kieserite-type MgSeO4·H2O; r2SCAN; cell volume per atom: 10.7 Å3/atom
RuCoNi2Si8 [R-3m, rhombohedral], at 6 GPa; HSE06; cell volume per atom: 12.8 Å3/atom
Zr2Mn4P3 [P-62m, hexagonal]; r2SCAN; cell volume per atom: 13.9 Å3/atom
Mg2Au9Zn [P4/mmm, tetragonal]; r2SCAN; cell volume per atom: 17.1 Å3/atom
La5AuIn2 [I4/mcm, tetragonal]; r2SCAN; cell volume per atom: 32.2 Å3/atom
Ca3Cd2O5 [Immm, orthorhombic]; r2SCAN+rVV10; cell volume per atom: 13.3 Å3/atom
TiMn4Mo [F-43m]; PET-OMat-S (machine-learned potential); cell volume per atom: 12.5 Å3/atom
C8H9BO5 [P-1, triclinic]; r2SCAN+rVV10; cell volume per atom: 8.9 Å3/atom; vs lab value: volume 9.34 Å³/atom (100 K, diffraction)